Computed values

## 1T-HfSe2 (P-3m1), sheet, 3 layers
HSE06@PBE results
theoretical minimum direct band gap: 2.341 eV
experiment: bulk HfSe2 (1T, P-3m1): smallest direct gap = 2.02 eV (reflectivity)

## H2TeO4 (P212121)
rev-vdW-DF2 results
theoretical minimum direct band gap: 1.562 eV

## GeSi2 (P-3m1), (11-20) surface, 3.9 Å film, hydrogen-capped
HSE06@PBE results
theoretical minimum direct band gap: 2.781 eV

## ScGaN2 (R-3m)
hybrid DFT (HSE06) results
theoretical minimum direct band gap: 4.277 eV

## antifluorite lithium sulphide, (111) biaxial strain, ε = +2.4%
HSE06@PBE results
theoretical minimum direct band gap: 5.095 eV

## double perovskite strontium magnesium tungstate (I4/m), uniaxial strain ∥ [001]: +1%
HSE06@PBE results
theoretical minimum direct band gap: 4.960 eV
experiment: unstrained Sr2MgWO6 (I4/m): optical gap = 3.6 eV (at room temperature, from the onset of optical absorption)

## silicon dioxide (SiO2) (I4_1/amd)
revPBE results
theoretical minimum direct band gap: 6.686 eV
experiment: SiO2 (P42/mnm): optical gap = 8.75 eV (single crystal, 290 K, optical absorption threshold)

## indium(II) telluride (InTe), 2D sheet, bilayer, one layer rotated by 180°, Te directly above Te
hybrid DFT (HSE06) results
theoretical minimum direct band gap: 1.887 eV

## Sn3S4Se2 (Cm)
HSE06@PBE results
theoretical minimum direct band gap: 1.737 eV

## zinc-blende CdS (F-43m), at 4 GPa
GW (G₀W₀@PBE) results
theoretical minimum direct band gap: 2.093 eV
experiment: CdS (sphalerite, F-43m) at ambient pressure: band gap = 2.42 eV (298 K)

## GeSSe (P3m1)
hybrid DFT (HSE06) results
theoretical minimum direct band gap: 1.445 eV

## GaAl2AsSb2 (Imm2)
DFT-PBEsol results
theoretical minimum direct band gap: 0.509 eV

## BaMg2As2 (P-3m1), fixed BaMg2Sb2 cell
HSE06@PBE results
theoretical minimum direct band gap: 1.434 eV

## zinc blende ZnO
GW (G₀W₀@LDA) results
theoretical minimum direct band gap: 2.162 eV
experiment: band gap = 3.27 eV (zinc blende)

## TiPdGe (F-43m)
HSE03 results
theoretical minimum direct band gap: 1.885 eV

## CdZn3S4 (Cm), fixed CdZn3Se4 cell
DFT-PBEsol results
theoretical minimum direct band gap: 1.201 eV
experiment: Cd0.25Zn0.75S (alloy, P63mc): band gap = 3.2 eV (film, optical absorption)